First-principles data

r2SCAN predicts that SrPtGaGe2 (space group I-4m2, tetragonal) has a density of 8.19 g/cm³.
r2SCAN predicts that Ag3B2 (space group P2_1/c, monoclinic) has a volume of 13.2 Å³/atom.
HSE06 predicts that Sc2AsS (space group R-3m, rhombohedral) has a density of states within about 0.2 eV of the Fermi level of 0.303 states/eV per atom and a mean Fermi velocity of 7.536 10⁵ m/s.
HSEsol gives neutral antisite Mg on the Y sublattice (MgY) in Mg3Y3Au2Cu (space group P31m, trigonal) (27-atom simulation cell) a density of states within about 0.4 eV of the Fermi level of 0.620 states/eV per atom.
r²SCAN+U gives MnSc2CrO6 (space group P21/c) an energy above hull of 39 meV/atom and a density of 4.72 g/cm³.
PBEsol gives an As atom occupying a Sn lattice site (AsSn) in Ag2Sn (space group C2/m, monoclinic) (1/12 substitution) a density of states within about 0.4 eV of the Fermi level of 0.322 states/eV per atom.
r²SCAN+rVV10 predicts that C2H5N9Te (space group P21/c) has a volume of 11.9 Å³/atom. When it is measured, the volume is 12.41 Å³/atom (200 K, diffraction).
r2SCAN gives Gd2MoO3(SeO3)3 (space group P-1) an energy above hull of 0.0 meV/atom, a cohesive energy of 5.11 eV/atom and a density of 5.73 g/cm³.
HSE06 predicts that YAlO3 perovskite has a calculated band gap of 7.37 eV.
r2SCAN gives CuNiAsS2 (space group Cmc2_1, orthorhombic) an elastic constant (C11) of 159 GPa, an elastic constant (C12) of 91.2 GPa, an elastic constant (C13) of 53.7 GPa, an elastic constant (C22) of 175 GPa, an elastic constant (C23) of 64.5 GPa and an elastic constant (C33) of 214 GPa.
rSCAN predicts that Al2BP3 (space group P3m1, trigonal) (under uniaxial strain of +3% in the [0001] direction) has an energy relative to the unstrained cell of 10.69 meV/atom and a uniaxial stress, positive in tension of 6.526 GPa.
r2SCAN gives the (001) surface plane of MnCo2 (space group Cmcm, orthorhombic) (outermost layer MnCo2, subsurface MnCo2) an outer atoms move out from slab middle (Mn) of 0.07 Å.
PET-MAD-S 1.6 (machine-learned potential) predicts that Hg2Zn3SSe4 (space group R3m, rhombohedral) has an elastic constant C44 of 18.27 GPa, a Poisson's ratio (Hill average) of 0.331, a longitudinal speed of sound in a polycrystal of 3.635 km/s, a transverse speed of sound in a polycrystal of 1.828 km/s and an elastic Debye temperature of 209.6 K.
r²SCANh predicts that MnVO4 (space group C2/c, monoclinic) has a largest atomic moment of 3.28 μB, a magnetisation of 0.00 T and a lead of parallel spins over the best other order of -6 meV per magnetic atom.
r2SCAN predicts that SrGeO4H2 (space group I-42d, tetragonal) has a quadrupole coupling size (Ge) of 4.93 MHz, a highest NQR line (Ge) of 0.821 MHz, a field gradient Vzz (O) of 8.13 ×10²¹ V/m², a field gradient's asymmetry (O) of 0.83, a quadrupole coupling size (O) of 5.03 MHz and a highest NQR line (O) of 1.37 MHz.
SevenNet-l3i5 (machine-learned potential) predicts that Zn2GeTe4 (space group I-4, tetragonal) has a bulk modulus of 33 GPa.
r2SCAN gives ScPdIn5 (space group P4/mmm, tetragonal) an absorption of a small sphere in water (400 to 700 nm) of 13 μm²/μm³ and an absorption of a small sphere in water (700 to 1350 nm) of 4.1 μm²/μm³.
r²SCAN shifted to the HSE06 gap with spin–orbit coupling gives Zr2Ir2BiAs (space group Pm, monoclinic) a refractive index at 589 nm (nearly perpendicular to the bc plane) of 4.64, a refractive index at 589 nm (along b) of 4.68 and a refractive index at 589 nm (at 5° from c) of 4.69.
r²SCAN+U predicts that Y2CoPdO6 (space group P21/c) has a mean phonon frequency (Y) of 177 cm-1, a mean phonon frequency (Co) of 226 cm-1, a mean phonon frequency (Pd) of 262 cm-1 and a mean phonon frequency (O) of 420 cm-1.
PBEsol predicts that the (010) surface plane of SrTa2O6 (space group C2/m, monoclinic) (film thickness 7.7 Å) has a surface energy of 0.89 J/m2.
rVV10 gives Al4Se3S (space group Cm, monoclinic) a hole mass (harmonic mean over directions) of 0.429 m_e, a shear modulus (Hill average) of 17.85 GPa, a Young's modulus (Hill average) of 45.13 GPa and a Poisson's ratio (Hill average) of 0.264.
r²SCAN+rVV10 predicts that CsK2InCl6 (space group R3, rhombohedral) has an electron density of states mass of 0.85 m_e, an effective density of conduction states at 300 K of 2e+19 per cm³, a distance to the next conduction band of 2.02 eV, a hole mass of 17 m_e, a hole density of states mass of 21 m_e and an effective density of valence states at 300 K of 2.4e+21 per cm³.
r2SCAN gives Y2Zn5Ga (space group Cmcm, orthorhombic) an electrons per atom (filled shells, Y 4d) of 2.5, a band centre from the Fermi level (filled shells, Y 4d) of -2.00 eV, an electrons per atom (filled shells, Zn 3d) of 9.9, a band centre from the Fermi level (filled shells, Zn 3d) of -7.39 eV, an electrons per atom (filled shells, Ga 4s) of 1.3 and a band centre from the Fermi level (filled shells, Ga 4s) of -6.45 eV.
r²SCAN+U gives Sr4Y2Cu4Fe2O15 (space group Fmmm, orthorhombic) a field gradient Vzz (Cu) of -10.1 ×10²¹ V/m², a field gradient's asymmetry (Cu) of 0.01, a quadrupole coupling size (Cu) of 53.9 MHz, a highest NQR line (Cu) of 26.9 MHz, a field gradient Vzz (Fe) of -6.51 ×10²¹ V/m² and a field gradient's asymmetry (Fe) of 0.49.
r2SCAN predicts that Co3Ni (space group Pmm2) has an electrons per atom (filled shells, Co 3d) of 7.8, a band centre from the Fermi level (filled shells, Co 3d) of -2.80 eV, an electrons per atom (filled shells, Ni 3d) of 8.8 and a band centre from the Fermi level (filled shells, Ni 3d) of -2.48 eV.
r2SCAN gives Sc6PdAs2Se3 (space group C2/m, monoclinic) a permittivity at 633 nm (ε1) of 4.2 and a permittivity at 633 nm (ε2) of 5.9.
r2SCAN gives Mg2MnPt9 (space group P4/mmm, tetragonal) a sizes of spin moments (with spin-orbit coupling, Mn) of 4.03 μB and a net spin moment (with spin-orbit coupling) of 4.03 μB per formula unit.
r2SCAN predicts that the (110) surface of Rh2AgSi (space group P4/mmm) (4.0 Å film) has a mean distance to the nearest neighbour of 2.506 Å, a distance between the film's outermost nuclei of 2.006 Å and a shortest distance between two atoms of 2.397 Å.
LDA gives Mo3Pd (space group Pm-3n, cubic) a density of states within about 0.2 eV of the Fermi level of 0.996 states/eV per atom.
HSE06 predicts that Ba4TcO6 (space group P4/mmm, tetragonal) has a calculated least direct gap of 2.59 eV and a calculated band gap with spin-orbit coupling of 2.43 eV.
r2SCAN predicts that Ca4P2O (space group I4/mmm, tetragonal) has a mean on site force constant (Ca) of 98 N/m, a mean on site force constant (P) of 82 N/m and a mean on site force constant (O) of 147 N/m.
r²SCAN+rVV10 gives Rb2AgScI6 (space group Fm-3m, cubic) an electron density of states mass of 4.0 m_e, an effective density of conduction states at 300 K of 2e+20 per cm³, a distance to the next conduction band of 0.00 eV, a hole mass of 0.72 m_e, a hole density of states mass of 5.6 m_e and an effective density of valence states at 300 K of 3.3e+20 per cm³.